Experimental results

Task: give the experimental result for TiCu4 (α, D1a, MoNi4 type, I4/m, Z = 2).
Answer: volume of the unit cell 123.5 Å³, or 12.35 Å³ per atom

Task: give the experimental result for CdS (zincblende, F-43m, 8 atoms per cell).
Answer: volume of the unit cell 199 Å³, or 24.87 Å³ per atom

Task: give the experimental result for LaPt5 (P6/mmm, 6 atoms per cell).
Answer: volume of the unit cell 110.5 Å³, or 18.42 Å³ per atom

Q: What volume of the unit cell has been measured for MgSnO3 (ilmenite, R-3, hexagonal axes, Z = 6, X-ray diffraction)?
A: 336.3 Å³, or 11.21 Å³ per atom.

Task: give the experimental result for Ti4Tl2O9 (C2/m, Z = 4, diffraction).
Answer: volume of the unit cell 826.7 Å³, or 13.78 Å³ per atom

Q: What volume of the unit cell has been measured for LiNO3 (R-3c, hexagonal axes, 30 atoms per cell)?
A: 290.2 Å³, or 9.67 Å³ per atom.

Task: give the experimental result for CsNiI3 (P63/mmc, 10 atoms per cell, 100 K, diffraction).
Answer: volume of the unit cell 364.1 Å³, or 36.41 Å³ per atom

Task: give the experimental result for PtSe2 (1T, P-3m1, 3 atoms per cell).
Answer: volume of the unit cell 61.15 Å³, or 20.38 Å³ per atom

Task: give the experimental result for Zr3AlC2 (P63/mmc, 12 atoms per cell).
Answer: volume of the unit cell 191.9 Å³, or 16.00 Å³ per atom

Q: What volume of the unit cell has been measured for Bi7O5F11 (C2, Z = 2, 293 K, diffraction)?
A: 683 Å³, or 14.85 Å³ per atom.

Q: What volume of the unit cell has been measured for FePH3C4O4 (Cc, Z = 4, 123 K, diffraction)?
A: 731.1 Å³, or 14.06 Å³ per atom.

Q: What volume of the unit cell has been measured for Ti3Ir (A15, Pm-3n, Z = 2)?
A: 125.8 Å³, or 15.72 Å³ per atom.

Q: What volume of the unit cell has been measured for VPtSi (Pnma, 12 atoms per cell, powder XRD)?
A: 169.7 Å³, or 14.14 Å³ per atom.

Task: give the experimental result for HoAu3 (Pmmn, 8 atoms per cell, diffraction).
Answer: volume of the unit cell 153.1 Å³, or 19.13 Å³ per atom

Q: What volume of the unit cell has been measured for CaRh2 (Fd-3m, Z = 8, experimental value quoted from Wood and Compton)?
A: 426.1 Å³, or 17.75 Å³ per atom.

Task: give the experimental result for BaP4Au2 (Fddd, 56 atoms per cell, 293 K, diffraction).
Answer: volume of the unit cell 1262 Å³, or 22.54 Å³ per atom